Computed values

| compound | symmetry | case | functional | remark | result | experimental value |
|---|---|---|---|---|---|---|
| AgZnInSe3 | Cm | F on Se's site, site 2a at 0.5 0 0.27, in the growth that favours it most | r2SCAN+rVV10 with HSE06 band edges | further charges may be stable | defect formation energy at the valence band maximum (q = +1) 0.71 eV; defect formation energy at the valence band maximum (q = -1) 2.40 eV | - |
| cubic CaTh3N4 | Pm-3m | - | HSE06 hybrid DFT | - | computed E_g^SOC 0.00 eV | - |
| hexagonal BiTa7O19 | P-6c2 | (10-12) slab | r2SCAN meta-GGA | - | surface energy γ 1.22 J m⁻² | - |
| monoclinic Cs2Ca3(SO4)4 | P21/c | - | r2SCAN with spin–orbit coupling | - | spin-orbit-induced spin splitting in the valence band 0.00 meV; spin-splitting parameter α of the valence band 0.00 eV Å; SOC-induced conduction-band spin splitting 0.00 meV; conduction-band spin-splitting constant α 0.00 eV Å | - |
| tetragonal Ca2PtAu3Al4 | P-4m2 | - | r2SCAN meta-GGA | - | plasma frequency 5.05 eV; root-mean-square Fermi velocity 6.68 ×10⁵ m/s; λ × ρ_0 13.6 ×10⁻¹⁶ Ω m²; lowest plasma frequency ω_p 3.26 eV; maximum plasma frequency 5.74 eV; ρ × λ (best axis) 10.6 ×10⁻¹⁶ Ω m² | - |
| monoclinic Hf2Zr4Ti | C2/m | - | r2SCAN meta-GGA | - | V_zz(Hf) 4.46 ×10²¹ V/m²; asymmetry parameter η of the Hf EFG tensor 0.54; magnitude of e²qQ/h at the Hf site 363 MHz; frequency of the uppermost Hf NQR line 75.4 MHz; V_zz(Ti) -0.93 ×10²¹ V/m²; asymmetry parameter η of the Ti EFG tensor 0.34 | - |
| trigonal LiBiMnF6 | P-31c | - | HSE06 hybrid DFT | - | maximum absolute site-projected moment within Mn spheres 4.26 μB | - |
| Ag2IrF8 | C2/m | - | r2SCAN+rVV10 | - | electronic DOS at the Fermi energy 0.44 per eV per atom | - |
| GeSb2Se4 | R3m | - | r2SCAN+rVV10 | - | elastic constant C11 92.6 GPa; elastic constant C12 27.9 GPa; elastic constant C13 21.5 GPa; elastic constant C33 37.3 GPa; elastic constant C44 23.9 GPa; elastic constant C14 12.1 GPa | - |
| zinc-blende BeTe | - | - | B3LYP | - | polycrystalline shear modulus G 42.8 GPa; polycrystalline Young's modulus E 102 GPa; Poisson's ratio (polycrystalline average) 0.193; stiffness matrix element C11 98.8 GPa; stiffness matrix element C12 33.6 GPa; stiffness matrix element C13 33.6 GPa | BeTe (F-43m): C11 = 89 GPa (film, Raman frequencies of folded acoustic phonons) |
| La4GeP2S | P2/m | - | r2SCAN+rVV10 | - | wavelength of the dip in reflectivity 530 nm; dip reflectivity R_dip 29 % | - |
| RbHfF5 | Cmce | - | r2SCAN meta-GGA | - | magnitude of e²qQ/h at the Hf site 1807 MHz; frequency of the uppermost Hf NQR line 387 MHz | - |
| orthorhombic FeOTe | Pmma | - | r2SCAN+rVV10 | - | unsigned on-site spin magnetic moment (Fe, w/ SOC) 3.39 μB | - |
| monoclinic Ca2MnN2 | C2/m | - | DFT-LDA | not the ground state | mean atomic volume 14.4 Å3/atom | - |
| VMnCoSi | F-43m | (110) surface, 5.9 Å film | DFT (PBEsol) | - | surface energy γ 2.60 J m⁻² | - |
| trigonal Rb2ZrAs2S6 | P-3 | - | r2SCAN+rVV10 | - | elastic constant C11 79.4 GPa; elastic constant C12 36.6 GPa; elastic constant C13 15.3 GPa; elastic constant C33 44.3 GPa; elastic constant C44 13.9 GPa; elastic constant C14 2.8 GPa | - |